{"formula": "orthorhombic MgZnSe2", "sg": "Pmn21, no. 31", "case": "Mg vacancy, in the growth regime where the defect forms most readily", "xc": "r2SCAN+rVV10 with HSE06 band edges", "formation energy (charge +4, Fermi level at VBM) [eV]": 2.11, "formation energy (charge +3, Fermi level at VBM) [eV]": 1.42, "formation energy (charge +2, Fermi level at VBM) [eV]": 1.18, "formation energy (charge 0, Fermi level at VBM) [eV]": 2.52, "formation energy (charge -1, Fermi level at VBM) [eV]": 2.99, "formation energy (charge -2, Fermi level at VBM) [eV]": 4.54}
{"formula": "orthorhombic TlTaS3", "sg": "Pnma, no. 62", "case": "S vacancy, 4c (0.25, 0.25, 0.79)", "xc": "HSE06", "remark": "further charges may be stable", "transition level ε(2+/+) measured from the VBM [eV]": 1.07, "transition level ε(2+/+) measured down from the CBM [eV]": 0.02, "transition level ε(+/0) measured from the VBM [eV]": 1.09, "transition level ε(+/0) measured down from the CBM [eV]": 0.00}
{"formula": "orthorhombic SbF3", "sg": "Ama2, no. 40", "xc": "r2SCAN", "electronic band gap at the r2SCAN level without SOC [eV]": 5.11, "measured": "optical gap 4.3 eV (UV-vis-NIR absorption edge)"}
{"formula": "rhombohedral MgIn2SnO6", "sg": "R3, no. 146", "xc": "r2SCAN", "ΔHf [eV per atom]": -2.07}
{"formula": "tetragonal BaCu4Si2", "sg": "I4/mcm, no. 140", "xc": "r2SCAN", "density of states at the Fermi level [per eV per atom]": 0.38}
{"formula": "tetragonal Sc5Ni4Ga", "sg": "P4/mmm, no. 123", "xc": "r2SCAN", "gallium 4p occupation number per atom": 2.5, "occupied Ga 4p band center relative to the Fermi level [eV]": -2.51}
{"formula": "rhombohedral Zn4SeS3", "sg": "R3m, no. 160", "case": "native S interstitial", "xc": "HSE06", "transition level ε(+/0) measured from the VBM [eV]": 0.10, "transition level ε(+/0) measured down from the CBM [eV]": 2.62}
{"formula": "monoclinic BiInO4", "sg": "P2/c, no. 13", "xc": "r2SCAN", "C44 [GPa]": 51.1, "C55 [GPa]": 69.7, "C66 [GPa]": 82.6, "C15 [GPa]": 3.9, "C25 [GPa]": -1.2, "C35 [GPa]": 13.2}
{"formula": "C24H26N4", "sg": "P-1", "xc": "r2SCAN+rVV10", "Pugh ratio (K/G)": 2.59, "longitudinal sound velocity vL [km s⁻¹]": 3.79, "transverse speed of sound [km s⁻¹]": 1.91, "average speed of sound [km s⁻¹]": 2.15, "θ_Debye [K]": 308, "minimum lattice thermal conductivity κ_min [W/(m K)]": 0.98}
{"formula": "monoclinic Cs6AuH3Br2", "sg": "C2/m, no. 12", "xc": "r2SCAN+rVV10", "principal component of the electric field gradient at the bromine site [×10²¹ V/m²]": 1.62, "electric field gradient asymmetry η at the bromine nucleus": 0.16, "unsigned quadrupole coupling constant (QCC) of Br [MHz]": 12.1, "highest ν_NQR(Br) [MHz]": 6.07}
{"formula": "monoclinic Nb5S8", "sg": "C2/m, no. 12", "xc": "r2SCAN+rVV10", "exfoliation energy normalised by in-plane area [meV/Å²]": 28.3, "E_exf per atom [meV/atom]": 42, "N(EF) of the monolayer [per eV per atom]": 0.34, "Φ_monolayer [eV]": 6.18, "monolayer thickness t (top to bottom atomic plane) [Å]": 9.54}
{"formula": "FrH4I3", "sg": "C2/m", "xc": "r2SCAN+rVV10 shifted to the HSE06 gap", "refractive index (589 nm, 31° from c)": 1.71, "nb(589 nm)": 1.78, "n (λ = 589 nm, E at 46° to a)": 3.66}
{"formula": "trigonal SrCoO2", "sg": "P3121, no. 152", "xc": "r2SCAN+rVV10", "ΔHf [eV per atom]": -2.04}
{"formula": "orthorhombic Mg6Pt2In", "sg": "Immm, no. 71", "xc": "r2SCAN", "width of the hyperbolic region [eV]": 0.00, "average interband ε₂ between 800 and 2500 nm": 53}
{"formula": "orthorhombic Sc3Au2Zn9", "sg": "Immm, no. 71", "xc": "r2SCAN", "scandium 3d occupation number per atom": 2.2, "occupied Sc 3d band center relative to the Fermi level [eV]": -1.66, "gold 5d occupation number per atom": 9.7, "occupied Au 5d band center relative to the Fermi level [eV]": -5.26, "zinc 3d occupation number per atom": 10, "occupied Zn 3d band center relative to the Fermi level [eV]": -7.47}
{"formula": "Ga2S2Te", "sg": "Cc", "case": "+3% uniaxial strain along [100]", "xc": "r2SCAN", "remark": "without LO-TO splitting", "ω_max(Γ) [cm⁻¹]": 385}
{"formula": "Co2MnNiB2", "sg": "Fmm2", "xc": "AM05", "net magnetization [μB/atom]": 0.81}
{"formula": "orthorhombic BeSnAsP", "sg": "I212121, no. 24", "case": "Al substituting for Be, in the growth regime where the defect forms most readily", "xc": "r2SCAN with HSE06 band edges", "defect formation energy with EF halfway between the VBM and CBM [eV]": 0.49}
{"formula": "orthorhombic SrAgZn", "sg": "Pnma, no. 62", "xc": "r2SCAN", "density of states at the Fermi level [per eV per atom]": 0.56}
{"formula": "Ta2FeNiSn2", "sg": "I-42d", "xc": "r2SCAN shifted to the HSE06 gap", "calculated absorption edge offset above Eg [eV]": 0.82, "photon energy hν at the 10 per micron onset of direct absorption [eV]": 1.85, "direct optical absorption coefficient α at λ = 589 nm [per μm]": 47, "ideal solar cell efficiency for a 0.5 μm thick absorber with direct absorption only [%]": 12.0}
{"formula": "ZnInGaTe2Se2", "sg": "C2", "xc": "r2SCAN+rVV10", "hole effective mass mh* at 2° from [100] [m_e]": 0.16, "b-axis hole mass mh,b [m_e]": 0.79, "hole effective mass at 2° from the normal to the ab plane [m_e]": 4.0}
{"formula": "rhombohedral Sr3RhCmO6", "sg": "R-3c, no. 167", "xc": "r2SCAN", "average volume per atom [Å³/atom]": 14.5}
{"formula": "BaIn2Te2S2", "sg": "Cccm", "case": "at 600 K", "xc": "r2SCAN+rVV10", "median vg (heat carriers, lowest-κ direction) [km s⁻¹]": 1.2, "median τph (heat carriers, lowest-κ direction) [ps]": 7.7}
{"formula": "triclinic KTl2MnBr6", "sg": "P-1, no. 2", "xc": "HSE06", "calculated electronic band gap [eV]": 0.93}
{"formula": "triclinic SrBi15Ti12O48", "sg": "P1, no. 1", "xc": "r2SCAN", "shortest Ti–O distance [Å]": 1.74, "shortest Bi–O distance [Å]": 2.19, "shortest Sr–O distance [Å]": 2.49}
{"formula": "Zr6RhGa2", "sg": "P-62m", "xc": "r2SCAN", "shortest Zr–Rh distance [Å]": 2.66, "shortest Zr–Ga distance [Å]": 2.94}
{"formula": "cubic MgFeRhPd", "sg": "F-43m, no. 216", "xc": "r2SCAN", "calculated electronic band gap [eV]": 0.00}
{"formula": "cubic Ca3Fe2Ge3O12", "sg": "Ia-3d, no. 230", "xc": "r2SCAN+U", "principal component of the electric field gradient at the germanium site [×10²¹ V/m²]": -4.01, "electric field gradient asymmetry η at the germanium nucleus": 0.00, "unsigned quadrupole coupling constant (QCC) of Ge [MHz]": 19.0, "highest ν_NQR(Ge) [MHz]": 3.16, "principal component of the electric field gradient at the oxygen site [×10²¹ V/m²]": 9.68, "electric field gradient asymmetry η at the oxygen nucleus": 0.33}
{"formula": "trigonal Nb3V3C2N4", "sg": "P3m1, no. 156", "xc": "r2SCAN", "calculated electronic band gap [eV]": 0.00}
{"formula": "triclinic C18H13N5", "sg": "P-1, no. 2", "xc": "r2SCAN+rVV10", "density of states effective mass for electrons [m_e]": 7.1, "conduction-band effective DOS at 300 K [cm⁻³]": 4.7e+20, "energy separation between the two lowest conduction bands [eV]": 0.02, "hole effective mass [m_e]": 17, "density of states effective mass of holes [m_e]": 11, "Nv at 300 K [cm⁻³]": 9.5e+20}
{"formula": "triclinic C2H5KN3O3PS2", "sg": "P-1, no. 2", "xc": "r2SCAN+rVV10", "E_hull [meV/atom]": 96, "E_coh per atom [eV per atom]": 4.38, "volumetric mass density [g/cm3]": 1.92}
{"formula": "rhombohedral MgReF6", "sg": "R-3, no. 148", "xc": "r2SCAN", "Nv at 300 K [cm⁻³]": 1.1e+21, "splitting between the top valence band and the next same-spin band [eV]": 0.00}